Simulation summary

Eu2Mo3O10(SeO3)2·H2O (P21/m) | DFT (r2SCAN) | atomic volume 13.5 Å³/atom; vs measured: volume 13.35 Å³/atom (293 K, diffraction)
HfTaMn2Ir2Al2 (P-4m2) | DFT (r2SCAN) | atomic volume 15.3 Å³/atom
La2NiZn (Amm2) | hybrid DFT (HSE06) | atomic volume 26.2 Å³/atom
C8H11N3O4Zn (P-1) | r2SCAN+rVV10 | atomic volume 9.2 Å³/atom
BaMg3Zn (P63/mmc) | DFT (r2SCAN) | atomic volume 27.8 Å³/atom
Ga2Al5As4Sb3 (R3m) | DFT-PBEsol | atomic volume 25.5 Å³/atom
Sr2IrRhZn4 (Amm2) | hybrid DFT (HSE06) | atomic volume 21.8 Å³/atom
InBiO4 (Cmmm) | PET-OMAD-S (machine-learned potential) | atomic volume 13.5 Å³/atom
BaSrCuAl (R3m) | r2SCAN+rVV10 | atomic volume 35.6 Å³/atom
BeZn3Se2Te2 (Pmm2), at 1.5 GPa | PET-MAD-S 1.6 (machine-learned potential) | atomic volume 23.5 Å³/atom
Li2HgSe (Fm-3m) | DFT (r2SCAN) | atomic volume 19.2 Å³/atom
C4H8Br2N4Zn (P21/c) | r2SCAN+rVV10 | atomic volume 12.3 Å³/atom